Calculated properties

crystal & space group & expt. & functional & r2SCAN gap with the coupling [eV] \\
\hline
K$_{2}$Na$_{4}$Be$_{2}$O$_{5}$ & P4$_{2}$/mnm & - & r2SCAN + spin-orbit coupling & 3.17 \\
CsCdZnCl5 & C2/c & - & r2SCAN + spin-orbit coupling & 3.96 \\
suredaite (PbSnS$_{3}$) & - & band gap = 1.05 eV (orthorhombic) & r2SCAN + spin-orbit coupling & 1.19 \\
CsIF6 & R-3 & - & r2SCAN + spin-orbit coupling & 3.99 \\
příbramite (CuSbSe$_{2}$) & - & band gap = 1.04 eV (powder, diffuse reflectance) & r2SCAN + spin-orbit coupling & 0.68 \\
SbOF3 & Imma & - & r2SCAN + spin-orbit coupling & 2.79 \\
Sb$_{4}$SiTe$_{7}$ & P$\bar{3}$m1 & - & r2SCAN + spin-orbit coupling & 0.00 \\
Na3BiMg2O6 & C2/m & - & r2SCAN + spin-orbit coupling & 2.64 \\
PbCd$_{2}$Cl$_{6}$ & P$\bar{3}$1m & - & r2SCAN + spin-orbit coupling & 3.33 \\
MgH$_{4}$C$_{4}$O$_{6}$ & C2/c & - & r2SCAN + spin-orbit coupling & 4.73 \\
CaYAuTe3 & Cmcm & - & r2SCAN + spin-orbit coupling & 0.67 \\
CdCl$_{2}$ & R$\bar{3}$m & band gap = 6.4 eV (single crystal, near-normal-incidence reflectance) & r2SCAN + spin-orbit coupling & 4.15 \\
K$_{2}$FeC$_{4}$O$_{4}$ & Fddd & - & r2SCAN + spin-orbit coupling & 3.86 \\
C$_{16}$H$_{32}$In$_{2}$N$_{4}$ & P$\bar{1}$ & - & r2SCAN + spin-orbit coupling & 4.27 \\
MgGaAs & C2 & - & r2SCAN + spin-orbit coupling & 0.32 \\
RaScF$_{5}$ & Cmcm & - & r2SCAN + spin-orbit coupling & 5.91 \\
CdReO$_{4}$Br & C2/m & - & r2SCAN + spin-orbit coupling & 2.80 \\
BaYAuTe$_{3}$ & P2$_{1}$/m & - & r2SCAN + spin-orbit coupling & 0.48 \\
C$_{8}$H$_{30}$N$_{4}$O$_{12}$P$_{4}$ & P$\bar{1}$ & - & r2SCAN + spin-orbit coupling & 6.45 \\
SrV2SiO8 & P-3 & - & r2SCAN + spin-orbit coupling & 3.53 \\
CsK$_{3}$In$_{2}$Cl$_{6}$ & C2/m & - & r2SCAN + spin-orbit coupling & 3.72 \\
C4H17N2O12P3Zn2 & Pc & - & r2SCAN + spin-orbit coupling & 5.37 \\
Ga3O3N & Pm & - & r2SCAN + spin-orbit coupling & 1.60 \\
AgInCr$_{2}$O$_{8}$·2H$_{2}$O & P$\bar{1}$ & - & r2SCAN + spin-orbit coupling & 1.59 \\
La$_{2}$ZrSe$_{5}$ & Pnma & - & r2SCAN + spin-orbit coupling & 1.02 \\
β′-MoO$_{3}$ & - & MoO3 (Pnma): optical gap = 3.05 eV (approximate) & r2SCAN + spin-orbit coupling & 1.95 \\
K$_{2}$GeF$_{4}$ & Cmcm & - & r2SCAN + spin-orbit coupling & 2.71 \\
BaNb$_{2}$N$_{4}$ & Cc & - & r2SCAN + spin-orbit coupling & 2.50 \\
MgSn(AsO4)2 & C2/m & - & r2SCAN + spin-orbit coupling & 2.55 \\
C$_{10}$H$_{14}$O$_{2}$ & Cc & - & r2SCAN + spin-orbit coupling & 5.02 \\
Y$_{2}$MgGeO$_{6}$ & R$\bar{3}$ & - & r2SCAN + spin-orbit coupling & 5.78 \\
LiLaTe$_{2}$ & Pmmn & - & r2SCAN + spin-orbit coupling & 0.93 \\